DFT results

Compound; Space group; Case; Method; Remark; Result; measured
gallium tantalate; Cmmm; holes; HSE06 + SOC; -; "thermoelectric power (TEP) at 600 K with doping of 1e+18 per cubic centimetre 658 μV/K; thermoelectric power (TEP) at 600 K with doping of 1e+19 per cubic centimetre 460 μV/K; thermoelectric power (TEP) at 600 K with doping of 1e+20 per cubic centimetre 266 μV/K; thermoelectric power (TEP) at 600 K with doping of 1e+21 per cubic centimetre 110 μV/K"; -
Ba2Au2In; P4/mbm; -; r²SCAN; -; Fermi-level density of states 0.67 per eV per atom; -
Pd₂Te₃; R-3m; -; LDA; -; E_form -0.3 eV atom⁻¹; -
Cu₉Zr; C2/m; -; r²SCAN; -; "Zr 4d PDOS at EF (states/eV/Zr atom) 1.25; Cu 3d PDOS at EF (states/eV/Cu atom) 0.12"; -
BrEu₂H₃; P-3m1; (11-20) surface, 7.9 Å film; r²SCAN; -; highest spin magnetic moment among all atomic sites 6.592 μB; -
C₁₁H₁₁N₃S₂; P-1; -; r²SCAN+rVV10; -; "energy above hull (E_hull) 214 meV/atom; cohesive energy 4.85 eV atom⁻¹; crystal density 1.53 g cm⁻³"; -
CaFeMg₃₀O₃₂; P4/mmm; -; r²SCAN+U; -; "energy above hull (E_hull) 19 meV/atom; crystal density 3.66 g cm⁻³"; -
Ba3Mn2ScO9; P63/mmc; at 600 K; r²SCAN+U; -; "third-order force as a percentage of the second-order force for classical thermal displacements 24; four-phonon scattering as a percentage of all scattering of heat-carrying phonons 9; coherence contribution to lattice thermal conductivity in percent 22"; -
TcBr3; P63/mcm; -; r²SCAN+rVV10; -; "linear pressure coefficient of Eg -41.8 meV/GPa; calculated volumetric deformation potential of the energy gap 0.63 eV; calculated V(∂Eg^dir/∂V) 0.78 eV; d(log moment)/d(log volume) 0.23; bulk modulus 15.2 GPa"; -
C₆H₂B₂Cl₂O₄; P-1; at 1 GPa; PBEsol+D3(BJ); doubtful; orientationally averaged effective hole mass (harmonic average) 1.650 m₀; -
Cd0.375Zn0.625GeAs2; I-42d; random alloy; r²SCAN+rVV10; -; "mixing enthalpy 7.7 meV/atom; interaction parameter Ω 0.131 eV per shared site; crystal density 5.46 g cm⁻³; volume in excess of the Vegard's law prediction 0.0 %"; -
Co6ZnGaSn4; P6/mmm; -; PBEsol+DMFT; -; "largest paramagnetic-state d-shell local moment at long times 0.493 μB; maximum short-time (τ = 0) d-shell moment 1.421 μB; quasiparticle mass renormalisation 1.878"; -
Ba₃GeS₅; Pnma; -; BLYP; -; "lattice parameter along the a axis 12.511 Å; lattice parameter b 9.712 Å; unit cell dimension c 9.012 Å"; a = 12.053, b = 9.55, c = 8.598 Å (296 K, diffraction, on the paper's own axes)
Al₈C₇Zr; R-3m; at 600 K; r²SCAN; -; "third-order force as a percentage of the second-order force for classical thermal displacements 18; four-phonon scattering as a percentage of all scattering of heat-carrying phonons 8; coherence contribution to lattice thermal conductivity in percent 7"; -
B₂CrV; Amm2; +0.75% biaxial strain in the (001) plane; r²SCAN; -; atomic volume 9 Å³ per atom; -
Ca₆MgNi; R-3m; -; r²SCAN; -; "imaginary part of the dielectric constant due to interband transitions at 0.5 eV 104; imaginary part of the dielectric constant due to interband transitions at 0.75 eV 54; imaginary part of the dielectric constant due to interband transitions at 1 eV 23; imaginary part of the dielectric constant due to interband transitions at 1.25 eV 16; imaginary part of the dielectric constant due to interband transitions at 1.5 eV 9.3; imaginary part of the dielectric constant due to interband transitions at 2 eV 4.4"; -